First-principles data

HSE predicts that Ta2LaSrO3N3 (R32, No. 155) has a heat of formation of -2.27 eV/atom.

r²SCAN gives Zn4AgPt15 (P4/mmm, No. 123) a heat of formation of -0.29 eV/atom.

r²SCAN predicts that Zn16Cu7Zr6 (Fm-3m, No. 225) has a heat of formation of -0.28 eV/atom.

LDA gives Ni2AgAl3 (P4/mmm) a heat of formation of -0.51 eV/atom.

WC gives BiCsO2 (C2/c, No. 15) (remark: doubtful: it includes the strain energy of another functional's geometry) a heat of formation of -1.32 eV/atom.

r²SCAN gives Ca4Ga3 (R-3m) a heat of formation of -0.40 eV/atom.

r2SCAN+rVV10 gives Ca6P3O (Cmc2_1, No. 36) a heat of formation of -1.58 eV/atom.

r²SCAN predicts that Zn8Mn (C2/m, No. 12) has a heat of formation of 0.08 eV/atom.

r²SCAN predicts that BaIn2ZrN4 (I-42m) has a heat of formation of -0.62 eV/atom.

Experimentally, USi2 (I41/amd) has a formation enthalpy of -131 kJ/mol (direct-reaction calorimetry). PBE+D3 predicts that USi2 (I4_1/amd, No. 141) has a heat of formation of -0.37 eV/atom.

r²SCAN gives Ir5Nb4Ti (P4/mmm, No. 123) a heat of formation of -0.67 eV/atom.

r²SCAN gives ZnTi3O (Cmcm, No. 63) a heat of formation of -1.30 eV/atom.

r²SCAN gives Nb2B3 (Cmcm, No. 63) (remark: doubtful: it includes the strain energy of another functional's geometry) a heat of formation of -0.82 eV/atom.

r²SCAN gives ZnIrNbMg (F-43m, No. 216) a heat of formation of -0.38 eV/atom.

r2SCAN+U gives MoNb3Sr4O12 (Im-3m, No. 229) a heat of formation of -3.09 eV/atom.

LDA predicts that NaSrInF6 (P312) has a heat of formation of -3.24 eV/atom.

r²SCAN gives Ba2TlSbO6 (Fm-3m, No. 225) a heat of formation of -2.11 eV/atom.

GGA-PBEsol gives Al5Ti4 (I4/mmm, No. 139) a heat of formation of -0.37 eV/atom.

r²SCAN predicts that SnVTiC (P-3m1, No. 164) has a heat of formation of -0.59 eV/atom.

r²SCAN predicts that SrPt3As (P4mm) has a heat of formation of -0.78 eV/atom.

PBE+U predicts that EuCrSb3 (Pbcm) has a heat of formation of -0.37 eV/atom.

r²SCAN gives MgBe3O4 (P-43m) a heat of formation of -2.80 eV/atom.

r²SCAN predicts that AgCaAsS4 (I-4) has a heat of formation of -0.69 eV/atom.

r2SCAN+U gives MnGeBO5 (Pnnm, No. 58) a heat of formation of -2.14 eV/atom.

GGA-PBEsol gives Sn2Pb2HgTe5 (Imm2, No. 44) a heat of formation of -0.26 eV/atom.

r²SCAN gives Li3BiS3 (R-3) a heat of formation of -1.10 eV/atom.

HSE gives HgPb6Te7 (I4/mmm, No. 139) a heat of formation of -0.39 eV/atom.

r²SCAN gives Pt3RhTi4 (Pm, No. 6) a heat of formation of -0.95 eV/atom.

r²SCAN gives AlMgSc (P6_3/mmc, No. 194) a heat of formation of -0.28 eV/atom.

r²SCAN predicts that PdZrMgSc (P4mm, No. 99) has a heat of formation of -0.39 eV/atom.

r2SCAN+rVV10 predicts that FrAsH (C2/m, No. 12) has a heat of formation of -0.38 eV/atom.

r2SCAN+rVV10 gives AuBaSe3 (P2_1/m, No. 11) a heat of formation of -0.91 eV/atom.